Computed values

| formula | space group | system | experiment | theory | remark | result |
|---|---|---|---|---|---|---|
| CaCrO4 (calcium chromate(VI)) | Cmcm, No. 63 | electrons | - | HSE06+SOC | - | Seebeck coefficient at 600 K and a carrier concentration of 1e+18 cm⁻³ -831 μV/K; Seebeck coefficient at 600 K and a carrier concentration of 1e+19 cm⁻³ -633 μV/K; Seebeck coefficient at 600 K and a carrier concentration of 1e+20 cm⁻³ -435 μV/K; Seebeck coefficient at 600 K and a carrier concentration of 1e+21 cm⁻³ -242 μV/K |
| K2ZnSe2 | Ibam, No. 72 | - | band gap 3.4 eV (powder, diffuse reflectance) | HSE06 | - | calculated smallest direct band-gap energy E_g,dir 3.21 eV |
| Cs2S2O8 | P21/c | holes | - | r²SCAN+SOC | The holes are so heavy that they may hop rather than move in bands, which the calculation assumes | (PF/τ)_max (300 K) 1.4 ×10¹⁰ W/(m K² s); (PF/τ)_max (600 K) 1.6 ×10¹⁰ W/(m K² s); (PF/τ)_max (900 K) 1.7 ×10¹⁰ W/(m K² s) |
| Mn4Co3Ni | I4/mmm, No. 139 | - | - | r2SCAN | - | magnetization M 2.14 μB/atom |
| YPt4Ga | Cmcm, No. 63 | - | - | r2SCAN | - | 400–700 nm absorption cross section per volume of a sphere in water in the small-particle limit 14 μm²/μm³; 700–1350 nm absorption cross section per volume of a sphere in water in the small-particle limit 4.0 μm²/μm³ |
| CsKCuCl4 | P21/m, No. 11 | - | - | r²SCAN+rVV10 | - | magnetization M 0.00 μB/atom |
| Y6HfTiO2 | P4/mmm, No. 123 | periodic 1/1 multilayer | - | MACE-MPA-0 (machine-learned potential) | - | average volume per atom 22.5 Å³ per atom |
| SrCu3Ru4O12 | Im-3, No. 204 | - | - | r2SCAN | - | distance between the nearest copper and oxygen atoms 1.92 Å; distance between the nearest ruthenium and oxygen atoms 2.00 Å; distance between the nearest strontium and oxygen atoms 2.66 Å |